When free holes in ZnO (space group P63mc, #186) is calculated with HSE06 + SOC, the 600 K Seebeck coefficient when doped to 1e+18 carriers per cubic centimeter is 744 μV K⁻¹, the 600 K Seebeck coefficient when doped to 1e+19 carriers per cubic centimeter is 546 μV K⁻¹, the 600 K Seebeck coefficient when doped to 1e+20 carriers per cubic centimeter is 349 μV K⁻¹ and the 600 K Seebeck coefficient when doped to 1e+21 carriers per cubic centimeter is 163 μV K⁻¹.

We ran r2SCAN with HSE06 band edges on a vacancy on the Ba sublattice (V_{Ba}) in BaY4Si5O17 (space group P21/m, #11) (in the growth that favours it most) and found that its defect formation energy at the valence band maximum (q = +2) is 2.35 eV, its defect formation energy at the valence band maximum (q = +1) is 3.36 eV, its defect formation energy at the valence band maximum (q = 0) is 4.59 eV, its defect formation energy at the valence band maximum (q = -1) is 4.91 eV and its defect formation energy at the valence band maximum (q = -2) is 6.96 eV.

We ran r2SCAN+U on a neutral vacancy on the Lu sublattice (v_{Lu}) in pyrochlore Lu2V2O7 (space group Fd-3m, #227) (Lu-rich) and found that its ΔM_tot is -3 Bohr magnetons.

When In0.47Sn0.39Ga0.14Ox glass is calculated with r2SCAN+rVV10 (remark: a learned potential made the glass), the mass per unit volume is 6.582 g cm⁻³, the Young's modulus of elasticity is 116 GPa, the avg. CN of cations is 5.62, the average bond length is 2.092 Å and the per-atom formation energy is -1.80 eV/atom.

We ran r²SCAN on LaPO (space group P21/m, #11) and found that its modulus of rigidity (G) is 34 GPa and its Young's modulus of elasticity is 89 GPa.

When CaMnCoGe2 (space group I-4m2) is calculated with r²SCAN, the magnetic moment on the manganese atom is 3.36 Bohr magnetons, the magnetic moment on the cobalt atom is -1.15 Bohr magnetons and the magnetic moment on the germanium atom is -0.06 Bohr magnetons.

When BaCoAl4Si2 (space group P4/mmm) is calculated with r²SCAN, the average Bader charge of Ba is 1.10 e, the average Bader charge of Co is -3.59 e, the average Bader charge of Al is 1.53 e and the average Bader charge of Si is -1.82 e.

When C5H5Cs (space group Pnma, #62) is calculated with r2SCAN+rVV10 (remark: without LO-TO splitting), the highest Γ-point phonon frequency is 3215 cm-1.

When Ti2TaPd (space group P4/mmm, #123) is calculated with MACE-MPA-0 (machine-learned potential), the enthalpy of formation is -0.33 eV/atom.

We ran OFR2 on Sn2GeSi (space group P3m1, #156) and found that its computed band gap is 0.00 eV.

When WRh2Zn (space group P4/mmm) is calculated with r²SCAN, the enthalpy of formation is -0.35 eV/atom.

When V3Sn (space group Cmcm, #63) is calculated with r²SCAN, the bare intraband plasma frequency ħω_p is 2.89 eV, the minimum unscreened plasma energy over polarizations is 2.60 eV, the position of the lowest plasmon resonance is 18.98 eV, the solar energy absorption of an opaque layer is 44 %, the luminous transmittance of a 10 nm thick film is 20 % and the hyperbolic bandwidth is 0.00 eV.

When Ti2Co2Zn (space group P4/mbm, #127) is calculated with r²SCAN, the (ρλ)_max (worst transport axis) is 15.2 ×10⁻¹⁶ Ω m².

When GeIBr2 (space group C2/m, #12) is calculated with r2SCAN+D3(BJ), the CBM effective mass is 1.20 m0.

When KYS2 (space group R-3m) (-1% biaxial strain in the (11-20) plane) is calculated with r2SCAN+D3(BJ)-ATM, the lowest zone-center optical phonon frequency (negative if imaginary) is 114.9 cm-1, the ε∞ (isotropic average) is 4.493 and the long-wavelength refractive index n∞ averaged over polarisation directions is 2.120.

When the Sn–Li complex (Sn_{Hf}–Li_{i}) in monoclinic HfO2 is calculated with HSE06 (remark: some electrons of Li_i(-1) may be the host's own), the association energy (positive = bound) for Fermi level at the conduction band minimum is 0.20 eV.

When Hf3Cu4Si4 (space group Immm, #71) is calculated with r²SCAN, the C11 is 284 GPa, the C12 is 128 GPa, the C13 is 91.4 GPa, the C22 is 261 GPa, the C23 is 86.0 GPa and the C33 is 321 GPa.

We ran r²SCAN on SrMgZn2F8 (space group Cmmm, #65) and found that its dNN(Mg–F) is 1.97 Å, its dNN(Zn–F) is 1.97 Å and its dNN(Sr–F) is 2.33 Å.

When the Be–vacancy complex (Be_{Ga}–V_{Sb}) in GaSb is calculated with HSE06, the metastable (2+/1+) level relative to the valence band maximum is 0.29 eV, the metastable (2+/1+) level's depth below the conduction band minimum is 0.47 eV, the metastable (0/1-) level relative to the valence band maximum is 0.66 eV and the metastable (0/1-) level's depth below the conduction band minimum is 0.09 eV.

We ran r2SCAN-L on Ti5Pd (space group P2/m, #10) and found that its density of states within about 0.4 eV of the Fermi energy is 1.421 states/eV per atom.

When Mo replacing Ti (Mo_{Ti}) (16-fold site) in Ti4Cu2O (space group Fd-3m, #227) (1 in 16) is calculated with PBEsol, the a is 11.29 Å, the average nearest-neighbor distance at the 2-coordinate dopant site is 2.132 Å and the per-atom volume change ΔV/V0 is -0.314 %.

We ran r²SCAN on CrVO4-type GaPO4 (space group Cmcm) and found that its atomic volume is 10.3 Å³/atom. As measured, GaPO4 (P3121) has a volume of 12.60 Å³/atom (173 K, diffraction).

When Ga2GeTe (space group I-42d, #122) is calculated with a calculation of effective masses (r2SCAN on HSE06's structure, without spin-orbit coupling), the splitting between the spin-up and spin-down conduction band minima is 0.00 eV, the energy separation to the next conduction band at the CBM is 0.72 eV, the smallest energy separation to the next band among states near the valence band maximum is 0.00 eV, the hole effective mass in the lightest direction is 0.31 m0, the hole effective mass in the heaviest direction is 0.37 m0 and the energy separation between the VBM and the opposite-spin valence band edge is 0.00 eV.

When Zr2Ni2Sn (space group P4/mbm, #127) is calculated with r²SCAN, the percent expansion of the a axis for 1% volume expansion is 0.31 and the percentage change in lattice constant c for a volume change of 1% is 0.38.